DFT results

Compound  Space group  System  observed  Functional  Remark  net magnetic moment μ [Bohr magnetons per atom]
Zr6RhIn2  P-62m  -  -  r2SCAN meta-GGA  -  0.15
C10H11Cl5N2Re  P2_1/m  -  -  r2SCAN+rVV10  -  0.00
GdPd3  Pm-3m  -  saturation moment per atom 1.75 μB (cubic AuCu3 type, 1.8 K, isothermal magnetisation)  r2SCANh  -  1.77
ZnMnCl4  Cmcm  -  -  r2SCAN+U+rVV10  -  0.00
GdRu2B2  Fddd  (010) face, 6.7 Å film  -  r2SCAN meta-GGA  -  1.42
Fe4PtMn3  C2/m  -  -  DFT (PBEsol)  doubtful  0.23
YCrTiO6  Cc  -  -  r2SCAN+U  -  0.11
LaTi2Zn9  R-3m  -  -  r2SCAN meta-GGA  -  0.00
Cs5Bi2Sb2  C2/m  -  -  r2SCAN+rVV10  -  0.00
Na2CuHgCl6  P1  -  -  r2SCAN+rVV10  -  0.00
Na4ScNp3N8  C2/m  -  -  r2SCAN meta-GGA  -  0.12
Mn2GeVTe2  Cmcm  -  -  r2SCAN+rVV10  -  1.73
CsPdF6  R-3m  -  -  r2SCAN meta-GGA  -  0.12
EuCuTeF  P4/nmm  -  -  r2SCAN meta-GGA  -  1.75
Be3B2  R-3c  -  -  r2SCAN meta-GGA  -  0.00
Th3P4-type La3S4  -  -  -  r2SCAN+D4  -  0.00
LiTl3Mn2Cl9  P-3m1  -  -  r2SCAN+U  -  0.60
Ta2FeIr9  P4/mmm  -  -  r2SCAN meta-GGA  -  0.00
Hf2VAl3  R-3m  -  -  r2SCAN meta-GGA  -  0.00
Ir3Ge7-type Mo3Sb7  -  -  -  MS2  -  0.00
Sr4Cu2O7  P2_1/c  -  -  r2SCAN meta-GGA  -  0.00
ZrGeTe  P4/nmm  -  -  r2SCAN+D4  -  0.00
VWS3Se  R3m  -  -  rMS-RPBEl  -  0.16
Co8Ru8InAl15  P4/nmm  -  -  r2SCAN meta-GGA  -  0.00
Sr2TaMoO6  P21/c  -  -  r2SCAN+U  -  0.00
CuRuO4  Cmmm  -  -  r2SCAN+rVV10  -  0.00
La2ScSi2  Immm  -  -  r2SCAN meta-GGA  -  0.00
Li2MnSiSe4  I-4  -  -  r2SCAN meta-GGA  -  0.00
hollandite-type KCr4O8  -  -  saturation moment per atom 0.68 μB  r2SCAN+U  -  0.69
V3B8  C2/m  -  -  DFT (PBEsol)  -  0.00
alpha-BeCl2  -  -  -  optB86b-vdW  -  0.00
Cs2PaSnTe4  P2/m  -  -  r2SCAN+rVV10  -  0.12